Simulation summary

Task: estimate the HSEsol result for Al2 Ga1 La2 Pb1 (P-6m2) (with the lattice vectors of La2GaAl2Ge).
Answer: density of states within about 0.2 eV of the Fermi level 0.339 states/eV per atom

Task: estimate the PBEsol result for In1 Sc1 Y1 Zn1 (F-43m).
Answer: density of states within about 0.2 eV of the Fermi level 0.779 states/eV per atom, mean Fermi velocity 2.878 10⁵ m/s, shear modulus (Hill average) 35.12 GPa, Young's modulus (Hill average) 90.60 GPa, elastic constant C11 93.42 GPa and elastic constant C12 61.08 GPa

Task: estimate the HSE06 result for Cr3 Hf2 Mn1 (R-3m) (+3.6% strain applied along the [11-20] axis).
Answer: density of states within about 0.2 eV of the Fermi level 0.501 states/eV per atom, energy relative to the unstrained cell 5.804 meV/atom and uniaxial stress, positive in tension 0.761 GPa

Q: What does r²SCAN+SOC give for Ge2 Nb1 W2 Zr1 (P4mm)?
A: The density of states within about 0.2 eV of the Fermi level is 0.619 states/eV per atom.

Q: What does r²SCAN give for the (010) Bi2 Ga1 In8 surface (Immm) (8.0 Å slab) (remark: doubtful)?
A: The density of states within about 0.2 eV of the Fermi level is 0.410 states/eV per atom.

Q: What does PBEsol give for In2 Pt1 (Fm-3m) (-2.4% (111) biaxial strain)?
A: The density of states within about 0.2 eV of the Fermi level is 0.376 states/eV per atom, the mean Fermi velocity is 11.26 10⁵ m/s, the energy relative to the unstrained cell is 11.25 meV/atom and the mean in-plane stress, positive in tension is -3.316 GPa.

Task: estimate the LDA (VWN) result for Ru1 Ta5 W4 (P4/mmm).
Answer: density of states within about 0.2 eV of the Fermi level 0.502 states/eV per atom

Task: estimate the optB86b-vdW result for Nb1 Pt1 Si2 (P4/nmm).
Answer: density of states within about 0.2 eV of the Fermi level 0.511 states/eV per atom

Q: What does r²SCAN give for C54 TiSi2 (Fddd) (-3.6% biaxial strain in the (001) plane)?
A: The density of states within about 0.2 eV of the Fermi level is 0.341 states/eV per atom, the energy relative to the unstrained cell is 44.02 meV/atom and the mean in-plane stress, positive in tension is -15.43 GPa.

Q: What does rev-vdW-DF2 give for Ag3 Pd5 (C2/m) (ordered C2/m structure with 54% unlike-atom pairs) (remark: doubtful: the average over energy may be far from the value at the Fermi level itself, and can even change the other way)?
A: The density of states within about 0.2 eV of the Fermi level is 0.903 states/eV per atom.

Task: estimate the PBEsol result for the (100) Ag1 Pd2 Sr2 surface (P4/mbm) (11.1 Å slab).
Answer: density of states within about 0.2 eV of the Fermi level 0.364 states/eV per atom

Task: estimate the PBEsol result for ZrGe2S2Se4 (C2) (on the lattice of ZrHf2S2Se4).
Answer: density of states within about 0.2 eV of the Fermi level 0.320 states/eV per atom

Q: What does PBEsol give for Co2 Mg3 (P-3m1)?
A: The density of states within about 0.2 eV of the Fermi level is 1.280 states/eV per atom, the spin polarisation near the Fermi level is -62.49 % and the largest spin moment on one atom is 1.075 μB.

Task: estimate the SCAN+rVV10 result for In2 Ta1 Ti1 (P4/mmm).
Answer: density of states within about 0.2 eV of the Fermi level 0.553 states/eV per atom

Q: What does HSE12 give for Al2 Co3 Ge1 (P4/mmm)?
A: The density of states within about 0.2 eV of the Fermi level is 0.262 states/eV per atom, the spin polarisation near the Fermi level is -18.20 % and the largest spin moment on one atom is 1.132 μB.

Task: estimate the LDA result for Re2 S4 Se2 Ti1 (P3m1) (4 GPa).
Answer: density of states within about 0.2 eV of the Fermi level 0.667 states/eV per atom

Task: estimate the TM result for ScAuPd (P4/mmm).
Answer: density of states within about 0.2 eV of the Fermi level 0.588 states/eV per atom

Q: What does WC give for Ru2 V3 (P4/mmm)?
A: The density of states within about 0.2 eV of the Fermi level is 1.156 states/eV per atom.

When CrPt3 (Pm-3m) is measured, the ordered moment is 2.88 μB (for Cr, polarized neutron diffraction).
Q: What does PBEsol give for L12 CrPt3?
A: The density of states within about 0.2 eV of the Fermi level is 1.185 states/eV per atom, the mean Fermi velocity is 3.252 10⁵ m/s, the spin polarisation near the Fermi level is 56.51 % and the largest spin moment on one atom is 2.648 μB.

Task: estimate the vdW-DF-C09 result for Ir2 Ni1 (I4/mmm).
Answer: density of states within about 0.2 eV of the Fermi level 1.333 states/eV per atom and mean Fermi velocity 3.966 10⁵ m/s

Q: What does mBEEF give for C1 In1 Ta2 (R3m)?
A: The density of states within about 0.2 eV of the Fermi level is 0.388 states/eV per atom and the mean Fermi velocity is 5.118 10⁵ m/s.

Q: What does PBEsol give for L12-ordered Au3Cu (strained +3.6% in shear between [110] and [001]) (remark: doubtful: the k-mesh, or the interpolation on it, may be too coarse)?
A: The density of states within about 0.2 eV of the Fermi level is 0.299 states/eV per atom and the mean Fermi velocity is 8.536 10⁵ m/s.

Task: estimate the WC result for PdAuP2 (P-3m1) (at 2 GPa).
Answer: density of states within about 0.2 eV of the Fermi level 0.454 states/eV per atom and mean Fermi velocity 5.955 10⁵ m/s

Task: estimate the r²SCAN result for Al (Cmcm).
Answer: density of states within about 0.2 eV of the Fermi level 0.377 states/eV per atom and mean Fermi velocity 13.25 10⁵ m/s

Task: estimate the HSE06 result for Mo1 W6 (I4/mmm).
Answer: density of states within about 0.2 eV of the Fermi level 0.331 states/eV per atom

Task: estimate the SCAN+rVV10 result for Ba2 Nb1 O4 (I4/mmm).
Answer: density of states within about 0.2 eV of the Fermi level 0.403 states/eV per atom

Task: estimate the r²SCAN result for Al2 Cu1 Ti1 (P4/mmm).
Answer: density of states within about 0.2 eV of the Fermi level 0.443 states/eV per atom, mean Fermi velocity 4.825 10⁵ m/s, Drude plasma energy (mean over directions) 4.668 eV, Drude plasma energy (in the basal plane) 4.376 eV, Drude plasma energy (along c) 5.204 eV and resistivity times mean free path, ρλ (mean over directions) 13.09 10⁻¹⁶ Ω m²

Q: What does HSE06 give for B2 Nb3 (P4/mbm)?
A: The density of states within about 0.2 eV of the Fermi level is 0.218 states/eV per atom.

Task: estimate the vdW-DF-cx result for a (001) thin film of Ni1 Si1 (~8 Å thick, outermost Ni replaced by Pt).
Answer: density of states within about 0.2 eV of the Fermi level 0.375 states/eV per atom

Task: estimate the SOGGA result for full-Heusler FeCo2Ge (remark: doubtful: the average over energy may be far from the value at the Fermi level itself, and can even change the other way).
Answer: density of states within about 0.2 eV of the Fermi level 1.200 states/eV per atom

Q: What does PBEsol give for Be2 Bi4 Pb1 Sn1 (I-4)?
A: The density of states within about 0.2 eV of the Fermi level is 0.153 states/eV per atom.

Q: What does LAK give for Fe2 Mg2 Y1 (I4/mmm)?
A: The density of states within about 0.2 eV of the Fermi level is 0.638 states/eV per atom, the spin polarisation near the Fermi level is -26.50 % and the largest spin moment on one atom is 2.783 μB.